Within DFT (PBEsol), the (110) surface of CaNbO3 in Pnma is found to have a surface energy of 1.3 J/m2.
Ga2Al2GeAs2Se in C2, monoclinic was studied in DFT (PBEsol), where its conduction-band effective mass equals 0.07 m₀.
GaAlFe6Si4 in I4/mmm, tetragonal ([001] axis strained uniaxially by +1.5%) was studied in PET-MAD-S 1.6 (machine-learned potential), where its lowest optical-branch frequency at the BZ center (negative for an imaginary mode) equals 161.8 cm-1.
Within r²SCAN shifted to the HSE06 gap, Mn2Ac2O3Se2 in I4/mmm, tetragonal is found to have a long-wavelength index of refraction of 2.30, a clamped-ion dielectric permittivity ε(∞) of 5.28, a real refractive index (589 nm) of 2.39, a long-wavelength birefringence of 0.065, a Δn(589 nm) of 0.086 and an Abbe number of 18.
silicon monosulfide in Cmc21, orthorhombic ((010) in-plane biaxial strain of +2%) was studied in PBEsol+D3(BJ) (remark: doubtful: the cell's symmetry or starting geometry may have kept it from a lower structure), where its cell volume per atom equals 21 Å^3/atom.
SnMg4Si in R-3m, rhombohedral was studied in r²SCAN shifted to the HSE06 gap, where its n⊥c (λ = 589 nm) equals 5.33 and its real part of the refractive index for E ∥ c at 589 nm equals 5.15.
Within r²SCAN+rVV10, Mg2IBr3 in P-3m1, trigonal is found to have an average Bader charge of Mg of 1.70 e, an average Bader charge of I of -0.81 e and an average Bader charge of Br of -0.87 e.
Within an estimate of Ce³⁺'s light (PBEsol ΔSCF and a learned potential's force constants, scaled to measurement), Ba2SrH4Cl2 in I4/mmm is found to have an estimated Ce³⁺ 5d→4f emission energy of 1.57 eV.
Within hybrid DFT (HSE06), Y2AsO2 in I4/mmm, tetragonal is found to have a lowest optical-branch frequency at the BZ center (negative for an imaginary mode) of 65.86 cm-1.
NbMgB4 in P6/mmm, hexagonal was studied in DFT (r2SCAN), where its perceptual lightness L* equals 74, its a* value equals 3, its b* (CIELAB color) equals 6 and its C*ab equals 7.
Within r²SCAN+rVV10, C34H31NO2 in P1 is found to have an electric field gradient (EFG) Vzz at nitrogen nuclei of -8.56 ×10²¹ V/m², an EFG asymmetry parameter η at the N site of 0.10, a N NQCC (absolute value) of 4.23 MHz and a highest nuclear quadrupole resonance frequency of nitrogen of 3.28 MHz.
Within DFT (r2SCAN), Ir2YB2 in Fddd, orthorhombic is found to have an elastic modulus c11 of 228 GPa, an elastic modulus c12 of 167 GPa, an elastic modulus c13 of 218 GPa, an elastic modulus c22 of 347 GPa, an elastic modulus c23 of 144 GPa and an elastic modulus c33 of 260 GPa.
Within hybrid DFT (HSE06), K2N2Cl in C2/m, monoclinic (remark: doubtful: it includes the strain energy of another functional's geometry) is found to have a formation energy of -0.8 eV atom⁻¹.
In the lab, Bi2Se3 (R-3m) shows a bulk modulus of 32.9 GPa (powder, equation-of-state fit). Within r²SCAN+D4, bismuth selenide in R-3c, rhombohedral is found to have a B0 of 50 GPa.
Pd2LaSrSb2 in P-3m1, trigonal was studied in HSE12s, where its lowest optical-branch frequency at the BZ center (negative for an imaginary mode) equals 56.30 cm-1.
Within DFT (r2SCAN), AlNiPt2 in P4/mmm, tetragonal is found to have a 5d orbital population per Pt atom (occupied states) of 9.0, a centre of gravity of the occupied Pt 5d states with respect to the Fermi energy of -3.88 eV, a 3d orbital population per Ni atom (occupied states) of 8.8, a centre of gravity of the occupied Ni 3d states with respect to the Fermi energy of -1.74 eV, a 3p orbital population per Al atom (occupied states) of 2.2 and a centre of gravity of the occupied Al 3p states with respect to the Fermi energy of -4.92 eV.
CsAsP2O7 in C2, monoclinic was studied in DFT (r2SCAN), where its D_calc equals 3.34 g/cc, its energy above the convex hull of competing phases equals 39 meV per atom and its cohesive energy equals 4.84 eV atom⁻¹.
Within r²SCAN+U, TaCrPtO6 in P42nm, tetragonal is found to have a mean Cr spin magnetic moment including the spin polarization it induces of 3 μ_B.
HgSb2S in R3m, rhombohedral was studied in rev-vdW-DF2, where its cell volume per atom equals 30 Å^3/atom.
Y4NiAl12 in Im-3m was studied in DFT (r2SCAN), where its 4d orbital population per Y atom (occupied states) equals 2.6, its centre of gravity of the occupied Y 4d states with respect to the Fermi energy equals -2.56 eV, its 3d orbital population per Ni atom (occupied states) equals 8.9, its centre of gravity of the occupied Ni 3d states with respect to the Fermi energy equals -2.65 eV, its 3p orbital population per Al atom (occupied states) equals 2.1 and its centre of gravity of the occupied Al 3p states with respect to the Fermi energy equals -3.36 eV.
Within DFT (PBEsol), Ti3PtZn2 in P4mm is found to have a lowest optical-branch frequency at the BZ center (negative for an imaginary mode) of 104.5 cm-1.
Within r²SCAN+U, FeLiF5 in C2/c, monoclinic is found to have a calculated Eg of 1.7 eV.
CaAg2SnS4 in I-42m was studied in DFT (r2SCAN), where its NLO coefficient d_powder equals 12.7 pm/V, its maximum SHG coefficient d for parallel pump and harmonic polarizations equals 17.4 pm/V and its Miller's delta equals 0.123 pm/V.
silver selenide in Fm-3m, cubic was studied in DFT (r2SCAN), where its Fermi-level DOS projected onto Ag 4d orbitals (per eV per Ag atom) equals 0.008 and its Fermi-level DOS projected onto Se 4p orbitals (per eV per Se atom) equals 0.038.
Within DFT (r2SCAN), Fr2TcF6 in Fm-3m is found to have a site-resolved magnetic moment (Tc) of 1.72 μ_B and a site-resolved magnetic moment (F) of 0.07 μ_B.
OsTb2B6 in Pbam, orthorhombic was studied in DFT (r2SCAN), where its absorptive part of the interband relative permittivity at 3 eV equals 14 and its absorptive part of the interband relative permittivity at 5 eV equals 10.
Within DFT (r2SCAN), GaTi2B2 in Cmmm, orthorhombic is found to have a Ga NQCC (absolute value) of 5.35 MHz, a highest nuclear quadrupole resonance frequency of gallium of 2.96 MHz, an electric field gradient (EFG) Vzz at boron nuclei of 0.62 ×10²¹ V/m², an EFG asymmetry parameter η at the B site of 0.17, a B NQCC (absolute value) of 0.606 MHz and a highest nuclear quadrupole resonance frequency of boron of 0.305 MHz.
Within DFT (r2SCAN), cadmium chromium selenide spinel is found to have an elastic modulus c11 of 97.4 GPa, an elastic modulus c12 of 61.0 GPa and an elastic modulus c44 of 37.5 GPa.
The (010) surface of NbCuO3 in P-1, triclinic (film thickness 4.5 Å) was studied in DFT (r2SCAN), where its average nearest-neighbor distance equals 1.846 angstrom, its film thickness t from the outermost nuclear positions equals 3.870 angstrom and its shortest interatomic distance d_min equals 1.799 angstrom.
Within DFT (PBEsol), Co5ZrHf4 in P4/mmm, tetragonal is found to have a net magnetization of 0.3 μB/atom.
aluminum oxychloride in Pmmn, orthorhombic was studied in hybrid DFT (HSE06), where its calculated minimum direct band gap equals 7.61 eV and its calculated Eg (with SOC) equals 7.42 eV.
Hole carriers in YPSe4 in P-1, triclinic was studied in HSE06+SOC, where its thermopower S with 1e+18 carriers/cm³ at 300 K equals 628 μV K⁻¹, its thermopower S with 1e+19 carriers/cm³ at 300 K equals 431 μV K⁻¹, its thermopower S with 1e+20 carriers/cm³ at 300 K equals 238 μV K⁻¹ and its thermopower S with 1e+21 carriers/cm³ at 300 K equals 66 μV K⁻¹.